Calculated properties

K₂B₂Se₇ in C2/c; r2SCAN+rVV10; S_vib(50 K) 60 J/(mol K); S_vib(100 K) 150 J/(mol K); S_vib(200 K) 283 J/(mol K); S_vib(298 K) 374 J/(mol K); S_vib(600 K) 552 J/(mol K); S_vib(1000 K) 689 J/(mol K)
Ag₂TeO₅ in Cc; r2SCAN meta-GGA; S_vib(50 K) 22.4 J/(mol K); S_vib(100 K) 60.8 J/(mol K); S_vib(200 K) 130.4 J/(mol K); S_vib(298 K) 187.2 J/(mol K); S_vib(600 K) 308.0 J/(mol K); S_vib(1000 K) 405.6 J/(mol K)
β-Y₂NCl₃; r2SCAN meta-GGA; S_vib(50 K) 13.8 J/(mol K); S_vib(100 K) 51.0 J/(mol K); S_vib(200 K) 120.0 J/(mol K); S_vib(298 K) 170.4 J/(mol K); S_vib(600 K) 268.2 J/(mol K); S_vib(1000 K) 343.2 J/(mol K)
ordered ZnTe₀.₈Se₀.₂ in P3m1; r2SCAN+rVV10; S_vib(50 K) 13.2 J/(mol K); S_vib(100 K) 32.8 J/(mol K); S_vib(200 K) 61.6 J/(mol K); S_vib(298 K) 80.4 J/(mol K); S_vib(600 K) 114.6 J/(mol K); S_vib(1000 K) 139.8 J/(mol K)
CsLiSO₃·2H₂O in Cm; r2SCAN meta-GGA; S_vib(50 K) 37 J/(mol K); S_vib(100 K) 86 J/(mol K); S_vib(200 K) 167 J/(mol K); S_vib(298 K) 229 J/(mol K); S_vib(600 K) 372 J/(mol K); S_vib(1000 K) 496 J/(mol K)
GaBa₂SbS₅ in Pnma; r2SCAN+rVV10; S_vib(50 K) 43.2 J/(mol K); S_vib(100 K) 118.8 J/(mol K); S_vib(200 K) 235.8 J/(mol K); S_vib(298 K) 315.9 J/(mol K); S_vib(600 K) 467.1 J/(mol K); S_vib(1000 K) 580.5 J/(mol K)
RbK2Mn2F7 in I4/mmm; r2SCAN+U; S_vib(50 K) 43 J/(mol K); S_vib(100 K) 134 J/(mol K); S_vib(200 K) 284 J/(mol K); S_vib(298 K) 390 J/(mol K); S_vib(600 K) 589 J/(mol K); S_vib(1000 K) 740 J/(mol K)
AgBS₂ in R3c; r2SCAN meta-GGA; S_vib(50 K) 25.2 J/(mol K); S_vib(100 K) 52.0 J/(mol K); S_vib(200 K) 92.4 J/(mol K); S_vib(298 K) 121.6 J/(mol K); S_vib(600 K) 182.0 J/(mol K); S_vib(1000 K) 230.4 J/(mol K)
CdHg₂SeS₂ in Cmc2₁; r2SCAN+rVV10; S_vib(50 K) 69.6 J/(mol K); S_vib(100 K) 127.8 J/(mol K); S_vib(200 K) 211.2 J/(mol K); S_vib(298 K) 266.4 J/(mol K); S_vib(600 K) 368.4 J/(mol K); S_vib(1000 K) 444.0 J/(mol K)
BiGaTe in Pm; r2SCAN+rVV10; S_vib(50 K) 31.5 J/(mol K); S_vib(100 K) 65.1 J/(mol K); S_vib(200 K) 110.1 J/(mol K); S_vib(298 K) 138.6 J/(mol K); S_vib(600 K) 189.9 J/(mol K); S_vib(1000 K) 228.0 J/(mol K)
ZrCuTlS₃ in Cmcm; r2SCAN meta-GGA; S_vib(50 K) 40.2 J/(mol K); S_vib(100 K) 88.8 J/(mol K); S_vib(200 K) 166.2 J/(mol K); S_vib(298 K) 219.6 J/(mol K); S_vib(600 K) 320.4 J/(mol K); S_vib(1000 K) 395.4 J/(mol K)
orthorhombic divanadium carbide (V2C); r2SCAN meta-GGA; S_vib(50 K) 1.2 J/(mol K); S_vib(100 K) 8.4 J/(mol K); S_vib(200 K) 30.0 J/(mol K); S_vib(298 K) 49.5 J/(mol K); S_vib(600 K) 93.3 J/(mol K); S_vib(1000 K) 129.3 J/(mol K) [measured: V2C (phase not stated): standard entropy = 59.83 J/(mol K) (298 K)]
Pd₂CoTe₂ in Ibam; r2SCAN meta-GGA; S_vib(50 K) 25.5 J/(mol K); S_vib(100 K) 75.0 J/(mol K); S_vib(200 K) 146.5 J/(mol K); S_vib(298 K) 193.5 J/(mol K); S_vib(600 K) 278.5 J/(mol K); S_vib(1000 K) 342.0 J/(mol K)
HfGeS in P4/nmm; r2SCAN meta-GGA; S_vib(50 K) 6.3 J/(mol K); S_vib(100 K) 25.5 J/(mol K); S_vib(200 K) 62.1 J/(mol K); S_vib(298 K) 88.5 J/(mol K); S_vib(600 K) 138.6 J/(mol K); S_vib(1000 K) 176.4 J/(mol K)
V₂NaKO₆ in C2/c; r2SCAN meta-GGA; S_vib(50 K) 21 J/(mol K); S_vib(100 K) 68 J/(mol K); S_vib(200 K) 157 J/(mol K); S_vib(298 K) 227 J/(mol K); S_vib(600 K) 373 J/(mol K); S_vib(1000 K) 493 J/(mol K)
cobalt(II) oxide (CoO) in R3̄m; r2SCAN+U; S_vib(50 K) 1.4 J/(mol K); S_vib(100 K) 8.2 J/(mol K); S_vib(200 K) 26.2 J/(mol K); S_vib(298 K) 41.4 J/(mol K); S_vib(600 K) 73.0 J/(mol K); S_vib(1000 K) 97.8 J/(mol K) [measured: CoO (Fm-3m): standard entropy = 53 J/(mol K) (298.15 K, evaluated compilation)]
Co(SO4)F in P-1; r2SCAN+U; S_vib(50 K) 8.4 J/(mol K); S_vib(100 K) 30.1 J/(mol K); S_vib(200 K) 79.8 J/(mol K); S_vib(298 K) 121.8 J/(mol K); S_vib(600 K) 217.0 J/(mol K); S_vib(1000 K) 298.9 J/(mol K)
Pb₂C₂O₄Cl₂ in C2/m; r2SCAN meta-GGA; S_vib(50 K) 46 J/(mol K); S_vib(100 K) 112 J/(mol K); S_vib(200 K) 209 J/(mol K); S_vib(298 K) 278 J/(mol K); S_vib(600 K) 418 J/(mol K); S_vib(1000 K) 533 J/(mol K)
Be₂Sr₃O₅ in P2₁/c; r2SCAN meta-GGA; S_vib(50 K) 19 J/(mol K); S_vib(100 K) 62 J/(mol K); S_vib(200 K) 146 J/(mol K); S_vib(298 K) 213 J/(mol K); S_vib(600 K) 359 J/(mol K); S_vib(1000 K) 478 J/(mol K)
CsGdZnSe3 in Cmcm; r2SCAN+rVV10; S_vib(50 K) 44.4 J/(mol K); S_vib(100 K) 109.2 J/(mol K); S_vib(200 K) 198.6 J/(mol K); S_vib(298 K) 255.6 J/(mol K); S_vib(600 K) 358.2 J/(mol K); S_vib(1000 K) 434.4 J/(mol K)
IrSnCa₂O₆ in P2₁/c; r2SCAN meta-GGA; S_vib(50 K) 9 J/(mol K); S_vib(100 K) 44 J/(mol K); S_vib(200 K) 126 J/(mol K); S_vib(298 K) 197 J/(mol K); S_vib(600 K) 350 J/(mol K); S_vib(1000 K) 472 J/(mol K)
Pd₄Ca₃Ge₄ in Immm; r2SCAN meta-GGA; S_vib(50 K) 52 J/(mol K); S_vib(100 K) 155 J/(mol K); S_vib(200 K) 311 J/(mol K); S_vib(298 K) 414 J/(mol K); S_vib(600 K) 602 J/(mol K); S_vib(1000 K) 740 J/(mol K)
PtPd₂MgO₆ in Cmmm; r2SCAN meta-GGA; S_vib(50 K) 8 J/(mol K); S_vib(100 K) 37 J/(mol K); S_vib(200 K) 105 J/(mol K); S_vib(298 K) 169 J/(mol K); S_vib(600 K) 315 J/(mol K); S_vib(1000 K) 436 J/(mol K)
hexagonal GST-147 (GeSb4Te7); r2SCAN+rVV10; S_vib(50 K) 110 J/(mol K); S_vib(100 K) 265 J/(mol K); S_vib(200 K) 456 J/(mol K); S_vib(298 K) 572 J/(mol K); S_vib(600 K) 780 J/(mol K); S_vib(1000 K) 932 J/(mol K) [measured: standard entropy = 557.16 J/(mol K) (layered tetradymite-like, 298 K, silver-saturated, extrapolated from 455-505 K, EMF of galvanic cells)]